[r2SCAN+rVV10] Ag2CdSe2SnTe2 (No. 1): bulk modulus K = 46 GPa
[DFT (r2SCAN)] BPd3Zn (No. 65): Pd 4d contribution to N(E_F) in states per eV per Pd atom = 0.17, Zn 3d contribution to N(E_F) in states per eV per Zn atom = 0.007, B 2p contribution to N(E_F) in states per eV per B atom = 0.22
[r2SCAN+rVV10] BaIn2Sb (No. 99): visible transmittance T_vis at a film thickness of 10 nm = 21 %, width of the hyperbolic frequency range = 0.33 eV, absorptive part ε_2 of the interband dielectric function averaged from 800 to 2500 nm = 9.1
[r2SCAN+rVV10 with HSE06 band edges] SSeW (No. 164), V_Se center, 2d site at (1/3, 2/3, 0.44): no-phonon line energy for hole trapping by the defect in charge state -2 = 0.97 eV, lattice relaxation energy for hole capture by the -2 charge state = 0.04 eV, vertical emission energy for radiative hole capture by the -2 state = 0.93 eV, emission FWHM at 300 K for hole capture in charge state -2 = 0.10 eV
[r2SCAN+rVV10] Nb2PtTe6 (No. 12): E_f = -0.47 eV/atom
[hybrid DFT (HSE06)] AlCaGaSe4 (No. 125): theoretical bandgap = 3.29 eV
[hybrid DFT (HSE06)] F-43m CuI(110) on I-42d CuInSe2(110) (remark: not checked against measurements): VBO (CuI − CuInSe2) = 0.11 eV, CBO (CuI − CuInSe2) = 1.92 eV
[r2SCAN+rVV10] Mo3Se2Te4 (No. 187): d_NN(Mo–Se) = 2.56 angstrom, d_NN(Mo–Te) = 2.71 angstrom
[r2SCAN + SOC] O9Sr3W2 (No. 15), positive charge carriers (holes): maximum S²σ/τ at 300 K = 12 ×10¹⁰ W/(m K² s), maximum S²σ/τ at 600 K = 19 ×10¹⁰ W/(m K² s), maximum S²σ/τ at 900 K = 21 ×10¹⁰ W/(m K² s)
[r2SCAN+rVV10] KSnSb (P63mc), at 300 K: third-order anharmonic force in classically sampled thermal configurations as a percent of the harmonic force = 21, four-phonon share of heat-carrying phonon scattering in per cent = 17, percentage of lattice thermal conductivity from wave-like tunnelling = 3
[HSE06 + SOC] InS (R-3m), electrons: Seebeck coefficient at 900 K and a carrier concentration of 1e+18 cm⁻³ = -427 μV/K, Seebeck coefficient at 900 K and a carrier concentration of 1e+19 cm⁻³ = -237 μV/K, Seebeck coefficient at 900 K and a carrier concentration of 1e+20 cm⁻³ = -102 μV/K
[r2SCAN with HSE06 band edges] ordered Hf0.5Zr0.5O2 (No. 2), O_i center: (2+/1+) level relative to the valence band maximum = 0.71 eV, (2+/1+) level's depth below the conduction band minimum = 4.67 eV, (1+/0) level relative to the valence band maximum = 1.00 eV, donor ionization energy (1+/0) = 4.37 eV, (0/2-) level relative to the valence band maximum = 2.35 eV, (0/2-) level's depth below the conduction band minimum = 3.03 eV
[DFT (r2SCAN)] Pd5Ni4 (Immm): a-axis lattice constant = 2.717 angstrom, b-axis lattice constant = 8.085 angstrom, unit cell dimension c = 10.89 angstrom, mass per unit volume = 10.64 g cm⁻³, mean nearest-neighbour (NN) spacing = 2.572 angstrom, shortest Pd–X distance (X in the first shell) = 2.550 angstrom
[DFT (r2SCAN)] tsumgallite (GaHO2): cell volume per atom = 8.2 Å^3/atom; vs lab value: volume = 8.21 Å³/atom (303 K, diffraction)
[r2SCAN+rVV10] Pb2S6SrU (No. 146): principal component of the electric field gradient at the strontium site = 2.54 ×10²¹ V/m², (V_xx − V_yy)/V_zz at the Sr site = 0.00, magnitude of the Sr quadrupole coupling constant = 18.7 MHz, maximum strontium nuclear quadrupole resonance (NQR) frequency = 3.12 MHz, principal component of the electric field gradient at the uranium site = 2.34 ×10²¹ V/m², (V_xx − V_yy)/V_zz at the U site = 0.00
[DFT (r2SCAN)] Ga3Pd7 (No. 12): critical temperature T_c (Coulomb pseudopotential μ* = 0.10) = 0.00 K, critical temperature T_c (Coulomb pseudopotential μ* = 0.16) = 0.00 K
[MS2] Mg2PbTi (No. 123): cell volume per atom = 20.3 Å^3/atom
[DFT (r2SCAN)] MnCu3 (Pm-3m): cell volume per atom = 12.4 Å^3/atom
[DFT (r2SCAN)] hexagonal NW (No. 187): modulus of rigidity (G) = 175 GPa, elastic modulus (E) = 459 GPa; vs lab value: NW (phase not stated): Young's modulus = 390 GPa (single crystal)
[r2SCAN+U shifted to the HSE06 gap] MgCr3(SO4)6 (R3): theoretical E_onset − E_g = 0.05 eV, direct optical absorption onset E_onset at 10 μm⁻¹ = 1.53 eV, direct absorption coefficient at 589 nm = 5.5 per μm, limiting efficiency of a 0.5-micrometre-thick solar cell based on the direct absorption spectrum = 30.3 %
[DFT (r2SCAN)] Na3B3O4(OH)4 (Cc): d_NN(H–O) = 0.98 angstrom, d_NN(B–O) = 1.34 angstrom, d_NN(Na–O) = 2.28 angstrom
[r2SCAN+rVV10] P63mc AlN(10-10) on P63mc InN(10-10): interface separation energy = 1.98 J m⁻², minimum atom–atom distance between film and substrate = 1.55 angstrom, interfacial dipole energy = -0.316 eV
[DFT (r2SCAN)] FH3O4PRb (No. 33): elastic stiffness constant C11 = 48.8 GPa, elastic stiffness constant C12 = 26.9 GPa, elastic stiffness constant C13 = 13.6 GPa, elastic stiffness constant C22 = 41.4 GPa, elastic stiffness constant C23 = 18.7 GPa, elastic stiffness constant C33 = 33.3 GPa
[r2SCAN+rVV10] N2RaSi (001) (No. 64): surface ionization energy (IE) calculated with a semilocal XC functional = 3.42 eV, surface semi-local DFT electron affinity (EA) = 0.15 eV
[PET-OMat-S (machine-learned potential)] N4Sc2SnZn (No. 6): E_f = -0.83 eV/atom
[DFT (r2SCAN)] Ge2IrPd (No. 11): cell volume per atom = 15.9 Å^3/atom
[DD-r2SCANH with spin-orbit coupling] CuAu-I In0.5Al0.5As: theoretical bandgap = 1.53 eV
[DFT (r2SCAN)] Zr4Ni4GaGe2As (R3m): net magnetic moment μ = 0.00 μB/atom
[HSE06 + SOC] monoclinic SiP2O7 (P21/c), holes (remark: The holes are so heavy that they may hop rather than move in bands, which the calculation assumes): maximum S²σ/τ at 300 K = 6.9 ×10¹⁰ W/(m K² s), maximum S²σ/τ at 600 K = 6.3 ×10¹⁰ W/(m K² s), maximum S²σ/τ at 900 K = 5.8 ×10¹⁰ W/(m K² s)
[DFT (r2SCAN)] Cr2PdS6 (P-31m), at 2 GPa: theoretical bandgap = 0.00 eV
[r2SCAN with HSE06 band edges] La4Zr3O12 (P1), Hf on La's site, site 1a at 0.56 0.09 0.26: no-phonon line energy for hole trapping by the defect in charge state 0 = 4.58 eV, lattice relaxation energy for hole capture by the 0 charge state = 0.93 eV, average vibrational quantum for hole capture by a center of charge 0 = 49 meV, lower limit on the Huang–Rhys factor for hole capture by a center of charge 0 = 19.2, classical barrier for nonradiative hole capture in charge state 0 = 3.55 eV, vertical emission energy for radiative hole capture by the 0 state = 3.64 eV
[DFT (r2SCAN)] Al2CdZn2 (No. 139): N(E) within ~0.2 eV of E_F = 0.339 states/eV per atom, Drude plasma energy ħω_p averaged over directions = 8.091 eV, basal-plane Drude plasma energy ħω_p = 8.874 eV, bulk resistivity × MFP, directional mean = 9.072 10⁻¹⁶ Ω m², resistivity–mean free path product in the basal plane = 7.901 10⁻¹⁶ Ω m², ρ_0λ along c = 12.89 10⁻¹⁶ Ω m²